tetragonal Ba$_{8}$HfTi$_{7}$O$_{24}$ (space group I4mm) by HSE06 (remark: without LO-TO splitting) => highest-frequency Γ mode without LO–TO splitting 824 cm^-1
Nb2TiSiC4 (space group P3m1), +1.5% shear strain between [1-100] and [0001] by PET-OMat-S (machine-learned potential) (remark: without LO-TO splitting) => highest-frequency Γ mode without LO–TO splitting 695 cm^-1
trigonal AuCuAl (space group P3m1) by MACE-MPA-0 (machine-learned potential) (remark: without LO-TO splitting) => highest-frequency Γ mode without LO–TO splitting 257 cm^-1
anatase hafnia, +1% uniaxial deformation along [001] by PBEsol (remark: without LO-TO splitting) => highest-frequency Γ mode without LO–TO splitting 663 cm^-1 [experimental value: unstrained HfO2 (P21/c): highest zone-centre phonon 773 cm⁻¹ (Raman scattering)]
PtNiAl2 (space group Fm-3m) by GAM (remark: without LO-TO splitting) => highest-frequency Γ mode without LO–TO splitting 330 cm^-1
tetragonal IrIn$_{2}$ (space group P4/mmm) by SevenNet-l3i5 (machine-learned potential) (remark: doubtful: it relaxed to a cell whose proportions differ from the given one's by over 8%; without LO-TO splitting) => highest-frequency Γ mode without LO–TO splitting 172 cm^-1
monoclinic Ba$_{2}$CaAg$_{2}$S$_{4}$ (space group C2/m) by r2SCAN+rVV10 (remark: without LO-TO splitting) => highest-frequency Γ mode without LO–TO splitting 275 cm^-1
monoclinic Pt$_{10}$NiPd (space group P2/m) by EAM (force field) (remark: without LO-TO splitting) => highest-frequency Γ mode without LO–TO splitting 202 cm^-1
rhombohedral ZrCoSi$_{2}$ (space group R-3m) by HSEsol (remark: without LO-TO splitting) => highest-frequency Γ mode without LO–TO splitting 421 cm^-1
rhombohedral ordered YTe$_{0.5}$S$_{0.5}$ (space group R3m) by PET-MAD-S 1.6 (machine-learned potential) (remark: without LO-TO splitting) => highest-frequency Γ mode without LO–TO splitting 291 cm^-1
HfTi3C4 (space group Pm-3m) by r²SCAN (remark: without LO-TO splitting) => highest-frequency Γ mode without LO–TO splitting 673 cm^-1
BN (space group F-43m) by PBE+D3 (remark: without LO-TO splitting) => highest-frequency Γ mode without LO–TO splitting 1046 cm^-1 [experimental value: highest zone-centre phonon 1055 cm⁻¹ (zinc blende, UV Raman)]